Simulation summary

* Sc₂LaBiO₆ (scandium lanthanum bismuth oxide) (space group No. 9): r2SCAN meta-GGA ε(0) 36.6
* CsRb₂MgBr₅ (cesium rubidium magnesium bromide) (space group No. 71), -0.75% biaxial strain in the (100) plane: r2SCAN+D3(BJ) ε(0) 6.0
* Sr₂ScNbO₆ (strontium scandium niobium oxide) (space group No. 225), on the lattice of Sr2AlNbO6: r2SCAN+D3(BJ)-ATM ε(0) 52.5
* hexagonal perovskite Ba₅Ta₄O₁₅: HSE06 hybrid DFT ε(0) 43.0; vs observed: static permittivity 28 (powder, microwave resonator)
* ilmenite-type NaNbO₃: GGA-PBEsol ε(0) 14.5; vs observed: NaNbO3 (perovskite, Pbcm): static permittivity 350
* LaIrH₆ (lanthanum iridium hydride) (space group No. 166), +2.4% biaxial strain in the (11-20) plane, other dimensions held: r2SCAN meta-GGA ε(0) 34.8
* Y₂MgS₄ (yttrium magnesium sulfide) (space group No. 36): r2SCAN meta-GGA ε(0) 16.6
* LiBaPO₄ (space group No. 159): r2SCAN meta-GGA ε(0) 8.5
* Ba₂PrRuO₆ (barium praseodymium ruthenium oxide) (space group No. 12): r2SCAN and HSE06 ε(0) 27.4
* Lu3Se2SF3 (space group R32): r2SCAN meta-GGA ε(0) 19.9
* CaBi₂O₄ (calcium bismuth oxide) (space group No. 12): r2SCAN meta-GGA ε(0) 26.1
* Sr₂CaSb₂ (strontium calcium antimonide) (space group No. 164): r2SCAN and r2SCAN+rVV10 ε(0) 15.7
* rhombohedral In₂O₃: r2SCAN meta-GGA ε(0) 12.1
* CuCoTeO₆ (space group No. 7): r2SCAN+U and HSE06 ε(0) 12.7
* SnMg2F6 (space group P-62m), +1% uniaxial strain along [0001]: GGA-PBEsol ε(0) 13.1
* TaMo2O8 (space group Cm): r2SCAN+U and HSE06 ε(0) 13.2